Calculated properties

When CaNiN (space group P42/mmc) is calculated with r2SCAN-L, the mean atomic volume is 15 Å³ per atom. When it is measured, the volume is 14.98 Å³/atom (diffraction).
When Mg$_{15}$V (space group P-6m2) is calculated with r2SCAN, the mean atomic volume is 22 Å³ per atom.
When Cu$_{2}$InNi$_{2}$Y (space group P-4m2) is calculated with r2SCAN, the mean atomic volume is 15 Å³ per atom.
When Hg2Ge2PAs3 (space group C2) is calculated with SevenNet-l3i5 (machine-learned potential), the mean atomic volume is 26 Å³ per atom.
We ran r2SCAN on Cu$_{8}$Zr (space group I4/mmm) and found that its mean atomic volume is 13 Å³ per atom.
When Al$_{3}$NbRu$_{4}$ (space group Cmmm) (-1.6% biaxial strain parallel to (100)) is calculated with PET-MAD-S 1.6 (machine-learned potential), the mean atomic volume is 14 Å³ per atom.
We ran PBEsol on OsPd$_{6}$Zn (space group P4/mmm) and found that its mean atomic volume is 14 Å³ per atom.
We ran r2SCAN+D3(BJ) on LiHgBr3 (space group C2/m) (+0.5% biaxial strain in the (001) plane) and found that its mean atomic volume is 29 Å³ per atom.
When BiFSe$_{2}$Sr (space group P2$_{1}$/m) is calculated with r2SCAN+rVV10, the mean atomic volume is 25 Å³ per atom.
We ran r2SCAN on MgCdY6Al4 (space group P4/mmm) (1 + 1 superlattice) and found that its mean atomic volume is 24 Å³ per atom.
When Li$_{8}$O$_{11}$Rh$_{4}$ (space group P1) is calculated with r2SCAN, the mean atomic volume is 9 Å³ per atom.
When Au$_{2}$GaYZn$_{2}$ (space group P-3m1) is calculated with r2SCAN, the mean atomic volume is 18 Å³ per atom.
We ran optPBE-vdW on KCO$_{2}$H (space group Cmcm) (+1% biaxial strain parallel to (100)) and found that its mean atomic volume is 14 Å³ per atom.
We ran r2SCAN+SOC on Mg$_{2}$Pb$_{2}$S$_{5}$Sn (space group R3m) (pressure: 1 GPa) and found that its mean atomic volume is 22 Å³ per atom.
We ran r2SCAN on Bi$_{3}$ClS$_{4}$ (space group R3m) and found that its mean atomic volume is 28 Å³ per atom.
We ran r2SCAN+U on TaV3O6 (space group R3) and found that its mean atomic volume is 11 Å³ per atom.